Calculated properties

rock-salt NaBr (Fm-3m, #225) | r²SCAN+D4 | modulus of elasticity in shear (isotropic): 14.0 GPa | polycrystalline Young's modulus E: 35.1 GPa | isotropic Poisson ratio ν: 0.248 | elastic tensor component C11: 50.0 GPa | elastic tensor component C12: 9.8 GPa | elastic tensor component C13: 9.8 GPa [observed: shear modulus = 11.57 GPa (rock salt, 295 K, Hill average of single-crystal elastic constants, ultrasonic pulse), Young's modulus = 29 GPa, Poisson's ratio = 0.27 (single crystal, 300 K, isotropic average of handbook single-crystal elastic constants), C11 = 40 GPa (cubic, single crystal, 298 K), C12 = 9.86 GPa (NaCl type, single crystal, 4.2 K)]
UBa2Na2O2S4 (P-1, #2), +3.6% uniaxial strain parallel to [001] | GGA-PBEsol | harmonic mean of the directional hole effective masses: 1.372 m₀ | total energy per atom referenced to zero strain: 3.760 meV atom⁻¹ | uniaxial stress (tension positive): 1.508 GPa